HSEsol predicts that tetragonal TlAgTe2 [I-4m2] has a cell volume per atom of 28.1 Å3/atom. Experimentally, it has a volume of 29.23 Å³/atom (diffraction).

SevenNet-l3i5 (machine-learned potential) gives tetragonal Sr2RhCdN [P4/mmm] ([001] axis strained uniaxially by -1%) a cell volume per atom of 23.6 Å3/atom.

DFT-r2SCAN predicts that PaFeCoH6 [P-6m2] has a cell volume per atom of 7.5 Å3/atom.

r²SCAN+rVV10 predicts that C4H8Cl3MnN [Cmc21] has a cell volume per atom of 11.7 Å3/atom. As measured, it has a volume of 12.24 Å³/atom (273 K, diffraction).